First-principles data

Calculations on Zr8AgAuIn2 [C2/m] (+3% biaxial strain in the (001) plane) with r2SCAN+SOC yield a volume of 22.0 Å³/atom. In experiments on Pd2MnSn (Fm-3m), the volume is 16.25 Å³/atom (diffraction). Calculations on full-Heusler Pd₂MnSn with SCAN yield a volume of 16.1 Å³/atom. Calculations on Co₃Ge [Pm-3m, #221] with r2SCAN yield a volume of 11.6 Å³/atom. Calculations on Fe₂Ir [Cmcm, #63] with r2SCAN yield a volume of 13.0 Å³/atom.